Computed values

## Sc5HfN6 (C2/m)
r2SCAN results
reflectivity at 450 nm: 27 %
reflectivity at 550 nm: 17 %
reflectivity at 633 nm: 10 %
reflectivity at 650 nm: 8 %

## WCo7 (Fm-3m), +2% biaxial strain in the (001) plane
PET-OMat-S (machine-learned potential) results
volume per atom: 11.5 A^3/atom

## Cs2NaSnSb2 (Ibam)
r2SCAN+rVV10 results
Na NQCC (absolute value): 1.49 MHz
highest Na NQR frequency: 0.747 MHz
electric field gradient Vzz at Sn: -0.26 ×10²¹ V/m²
tin electric field gradient (EFG) asymmetry parameter: 0.21
electric field gradient Vzz at Sb: -26.4 ×10²¹ V/m²
antimony electric field gradient (EFG) asymmetry parameter: 0.76

## ordered Cd0.8Zn0.2S (R3m)
a hybrid's calculation of manganese's light (HSE06 ΔSCF on r2SCAN+U's structure, scaled to measurement) results
Mn²⁺ emission energy: 2.154 eV

## CoAu3Al6 (P3m1)
r2SCAN results
Drude plasma frequency: 4.68 eV
root mean square (RMS) electron velocity on the Fermi surface: 8.79 ×10⁵ m/s
resistivity–mean free path product (ρλ): 20.2 ×10⁻¹⁶ Ω m²
minimum unscreened plasma frequency: 2.79 eV
largest principal value of ωp: 5.38 eV
ρλ product along the best axis: 15.3 ×10⁻¹⁶ Ω m²

## Na2Te (Fm-3m), electrons
r2SCAN + spin-orbit coupling results
Seebeck coefficient (1e+18 cm⁻³ doping, 600 K): -402 μV/K
Seebeck coefficient (1e+19 cm⁻³ doping, 600 K): -212 μV/K
Seebeck coefficient (1e+20 cm⁻³ doping, 600 K): -71 μV/K

## Cs2PaOCl5 (I4mm)
r2SCAN+rVV10 results
splitting of the top two valence bands: 0.08 eV

## CsGdCdTe3 (Cmcm)
r2SCAN+rVV10 results
critical temperature for antiferromagnetic order: 3.0 K
mean-field transition temperature TMF: 7.4 K
paramagnetic Curie temperature θp: -7.4 K
energy width of the spin-wave spectrum: 0.54 meV
highest magnon speed: 0.37 km s⁻¹

## Sr2GaSnP (P21/m)
HSE06 results
calculated energy band gap: 0.19 eV

## CsCl-type BaTe
r2SCAN+rVV10 results
volume per atom: 37.5 A^3/atom
experiment: BaTe (Fm-3m): volume = 42.62 Å³/atom (diffraction)

## ordered In0.5Ga1.5O3 (P-1), nitrogen at the oxygen position (NO), Wyckoff site 2i, x = 0.46, y = 0.35, z = 0.93
r2SCAN with HSE06 band edges results
transition level ε(+/0) measured from the VBM: 1.07 eV
donor ionization energy (+/0): 2.69 eV
acceptor ionization energy (0/-): 1.88 eV
transition level ε(0/-) measured down from the CBM: 1.89 eV

## Y2Ga5 (C2/m)
r2SCAN results
bare intraband plasma frequency ħω_p: 3.46 eV
minimum Drude plasma frequency over polarization directions: 3.05 eV
lowest-energy plasmon: 14.28 eV
solar absorptance αs (opaque): 45 %
T_lum (film thickness 10 nm): 19 %
spectral width of the indefinite-permittivity range: 0.00 eV

## CaAl2 (Imma)
r2SCAN results
ρ × λ (worst axis): 41.0 ×10⁻¹⁶ Ω m²

## Ga2AlN3 (Imm2), vacant nitrogen site (VN), Wyckoff 4d, x = 0, y = 0.16, z = 0.76, most favourable chemical potentials for this defect
r2SCAN with HSE06 band edges results
midgap formation energy: 1.81 eV

## ordered In0.5Ga0.5AsO4 (Immm)
HSE06 results
frequency of the highest optical mode at Γ in the computed cell: 841.1 cm-1
E_mix (ref. GaAsO4 and InAsO4, both Cmmm): 22.32 meV/atom

## purple plague (AuAl2) (Fm-3m), neutral Al vacancy, Al-rich
r2SCAN results
formation energy before geometry optimization: 1.98 eV

## Sr3YFe2O9 (P-3m1)
r2SCAN+U results
net magnetic moment μ: 0.47 Bohr magnetons per atom

## MgCd3Se4 (P-43m), F on Se's site
r2SCAN+rVV10 with HSE06 band edges results
remark: further charges may be stable
transition level ε(+/-) measured from the VBM: 1.79 eV
transition level ε(+/-) measured down from the CBM: 0.25 eV

## GaRuO4 (P21/c)
r2SCAN results
modulus of elasticity in shear: 98 GPa
Young's modulus E: 256 GPa

## Ag2SiSe3 (Cmc2_1)
HSE06 + spin-orbit coupling results
undoped electrical conductivity over relaxation time at 900 K: 0.00053 ×10¹⁸ per Ω m s

## SbGaBr6 (R-3)
r2SCAN results
remark: doubtful
directionally averaged hole effective mass (harmonic mean): 1.208 m₀

## ZnAlPSe (R3m), vacant phosphorus site (VP)
HSE06 results
remark: further charges may be stable
transition level ε(3+/+) measured from the VBM: 0.71 eV
transition level ε(3+/+) measured down from the CBM: 2.21 eV
transition level ε(+/0) measured from the VBM: 1.55 eV
donor ionization energy (+/0): 1.36 eV
acceptor ionization energy (0/-): 1.62 eV
transition level ε(0/-) measured down from the CBM: 1.29 eV

## Ra2HCl2F (P4/nmm)
HSE06 results
calculated direct band gap: 5.26 eV

## BaGa2Se4 (Cccm), phosphorus at the selenium position (PSe) (site 1 of 2), substitution level 1/16
PBEsol+D3 results
total magnetic moment per cell: 1 μB
largest atomic spin magnetic moment: 0.619 μB

## AuSn on AlGaAs2(110)
r2SCAN with HSE06 band edges results
remark: this method failed its lab check
electron Schottky barrier: 1.05 eV
hole Schottky barrier: 0.69 eV

## (110)-oriented PtCu2Al surface (F-43m), thickness t = 6.3 Å
HSE12s results
remark: doubtful
DOS near EF (about ±0.2 eV): 0.355 states/eV per atom

## InGeTe3 (R-3)
HSE06 results
ion-clamped dielectric constant: 11.0
optical refractive index: 3.31
optical anisotropy Δn: 0.668
reflectance R (hν < Eg): 0.287
αe: 29.2 Å³ per formula unit

## Cs2TlRhF6 (Fm-3m)
WC results
volume per atom: 18.9 A^3/atom

## Sr2TaN3 (C2/c), N vacancy, site 8f at 0.17 0.34 0.37
r2SCAN with HSE06 band edges results
remark: further charges may be stable
ZPL position for electron capture by a center of charge +2: 2.47 eV
relaxation energy E_rel (electron capture, initial charge +2): 0.48 eV
⟨ħω⟩ (e⁻ capture, initial q = +2): 48 meV
lower bound on the Huang–Rhys factor S for electron capture in charge state +2: 9.9
classical CC-diagram barrier to nonradiative electron trapping by a defect of charge +2: 2.07 eV
luminescence band maximum for radiative capture of an electron by the defect with charge +2: 1.99 eV

## La3Rh4Si2 (C2/m)
r2SCAN results
real relative permittivity (n² − k²) at 633 nm: 1.5
imaginary part of the dielectric constant at a wavelength of 633 nm: 21

## Li4VTe3O12 (P2)
r2SCAN results
electric field gradient Vzz at V: 9.61 ×10²¹ V/m²
vanadium electric field gradient (EFG) asymmetry parameter: 0.30
V NQCC (absolute value): 12.1 MHz
highest V NQR frequency: 2.57 MHz

## Nb2GaC MAX phase (P6_3/mmc), uniaxial strain ∥ [11-20]: +2.4%, transverse dimensions constant
PET-OMat-S (machine-learned potential) results
total energy per atom referenced to zero strain: 7.360 meV/atom
tension-positive uniaxial stress: 6.462 GPa